HSE06 run on 2H-LiNbS2 finished: computed band gap = 1.14 eV
HSE06 run on PbMn2Br6 in C2/m finished: computed band gap = 3.72 eV
HISS run on Be4ZrTi in Immm, +1% isotropic strain within the (001) plane finished: computed band gap = 0.00 eV
DD-RSH-CAM run on calcium dichloride (CaCl2) in R-3m finished: computed band gap = 9.04 eV; vs observed: CaCl2 (Pnnm): band gap 10.5 eV (single crystal, XPS and quantum yield)
r²SCAN+D3(BJ)-ATM run on Cu2PS4 in I-42m, -1.2% isotropic strain within the (001) plane finished: computed band gap = 0.00 eV
HSE06 run on lithium hydroselenide (LiHSe) in Cc finished: computed band gap = 3.88 eV
HSE06 run on caesium lithium molybdate (CsLiMoO4) in P6_3 finished: computed band gap = 6.09 eV; vs observed: CsLiMoO4 (F-43m): optical gap 4.2 eV (single crystal, optical absorption edge)
HISS run on Ag12Al5Ga in P-62m finished: computed band gap = 0.00 eV
HSE06 run on SrInP, (100) film, about 7 Å thick (on the ordered crystal's own axes) finished: computed band gap = 0.00 eV
HISS run on Zn3Al in P-1 finished: computed band gap = 0.00 eV
GGA-PBEsol run on K5PdAgO2 in P4/mmm, +2% uniaxial strain along [001] finished: computed band gap = 0.00 eV
HSE06 run on Y2Mg3UN6 in C2/m finished: computed band gap = 2.58 eV
rVV10 run on InSnSe3 in P-31m finished: computed band gap = 0.00 eV
HSE06 run on Sr2BiIn3O8 in R3m finished: computed band gap = 3.52 eV
GGA-PBEsol run on cadmium(II) sulfide (CdS) in R3m, (11-20) facet, slab thickness = 4.1 Å finished: computed band gap = 2.21 eV; vs observed: bulk CdS (phase not stated): band gap 2.4 eV (bulk crystal)
DD-r²SCANH with spin-orbit coupling run on BaMgZnSb2 in P3m1 finished: computed band gap = 0.73 eV